Simulation summary

hybrid DFT (HSE06) gives Na3VO3Se in R3c a calculated E<sub>g</sub>^dir of 4.08 eV.

hybrid DFT (HSE06) predicts that AsTe<sub>3</sub>Tl<sub>3</sub> in P1 has a calculated E<sub>g</sub>^dir of 1.03 eV.

hybrid DFT (HSE06) gives CsI<sub>5</sub>La<sub>2</sub> in I4/mcm a calculated E<sub>g</sub>^dir of 0.83 eV.

r2SCAN+U gives AgCrO<sub>4</sub> in C2/c a calculated E<sub>g</sub>^dir of 0.28 eV.

hybrid DFT (HSE06) predicts that CdHgN<sub>8</sub>P<sub>4</sub> in C2 has a calculated E<sub>g</sub>^dir of 3.02 eV.

hybrid DFT (HSE06) predicts that CoH<sub>6</sub>LiSr<sub>2</sub> in Fm-3m has a calculated E<sub>g</sub>^dir of 2.17 eV.

DFT-PBE predicts that CuKMn<sub>3</sub>S<sub>4</sub> in Ima2 has a calculated E<sub>g</sub>^dir of 1.00 eV.

hybrid DFT (HSE06) predicts that CsNaO in P4/nmm has a calculated E<sub>g</sub>^dir of 2.60 eV, a ρ of 4.25 g/cm3 and an E<sub>compound</sub> − E<sub>competing</sub> phases of 29 meV atom⁻¹.

hybrid DFT (HSE06) predicts that K2S3 in Cmc21 has a calculated E<sub>g</sub>^dir of 2.41 eV.

HSE06+D3 gives KBiS2 in I41/amd a calculated E<sub>g</sub>^dir of 1.49 eV, a ρ of 5.17 g/cm3 and an E<sub>compound</sub> − E<sub>competing</sub> phases of 117 meV atom⁻¹. In the lab, KBiS2 (alloy, Fm-3m) shows a band gap of 1.23 eV (diffuse reflectance).

hybrid DFT (HSE06) predicts that huntite-type B<sub>4</sub>Ga<sub>3</sub>HoO<sub>12</sub> (remark: 4f levels left out) has a calculated E<sub>g</sub>^dir of 7.03 eV.

DFT (r2SCAN) gives BF<sub>3</sub>N<sub>3</sub>Y<sub>3</sub> in P6<sub>3</sub>/m a calculated E<sub>g</sub>^dir of 1.93 eV.

hybrid DFT (HSE06) predicts that CsTaWO6 in Imma has a calculated E<sub>g</sub>^dir of 4.33 eV.

hybrid DFT (HSE06) gives GeNaNbO<sub>5</sub> in Cc a calculated E<sub>g</sub>^dir of 4.77 eV.

hybrid DFT (HSE06) predicts that sodium stannite in Pbcn has a calculated E<sub>g</sub>^dir of 3.06 eV.

hybrid DFT (HSE06) gives SrReCdH7 in Imm2 a calculated E<sub>g</sub>^dir of 3.06 eV.

hybrid DFT (HSE06) predicts that BaI2 in Fm-3m has a calculated E<sub>g</sub>^dir of 4.51 eV and a calculated SOC-corrected band gap of 4.44 eV.

r2SCAN+rVV10 gives GePSbZn in Cc a calculated E<sub>g</sub>^dir of 0.93 eV.

DFT (r2SCAN) gives beta-gallium oxide hydroxide in Pmn2<sub>1</sub> a calculated E<sub>g</sub>^dir of 4.02 eV. When GaO(OH) (α, Pnma) is measured, the optical gap is 5.27 eV (direct allowed transition, sol-gel dip-coated film on quartz, UV-VIS absorption).

hybrid DFT (HSE06) predicts that As<sub>2</sub>Cd<sub>2</sub>Mg in P-3m1 has a calculated E<sub>g</sub>^dir of 0.61 eV.

hybrid DFT (HSE06) predicts that CsP<sub>7</sub>Rb<sub>2</sub> in P4<sub>1</sub> has a calculated E<sub>g</sub>^dir of 3.06 eV, a ρ of 2.57 g/cm3 and an E<sub>compound</sub> − E<sub>competing</sub> phases of 24 meV atom⁻¹.

hybrid DFT (HSE06) gives BrCl<sub>8</sub>Cs<sub>3</sub>Ge<sub>3</sub> in Cm a calculated E<sub>g</sub>^dir of 2.25 eV.

HSE06+D3 gives ScSiTe<sub>3</sub> in R-3 a calculated E<sub>g</sub>^dir of 1.60 eV, a ρ of 5.36 g/cm3 and an E<sub>compound</sub> − E<sub>competing</sub> phases of -61 meV atom⁻¹.

hybrid DFT (HSE06) predicts that SbTeI in C2/m has a calculated E<sub>g</sub>^dir of 1.51 eV.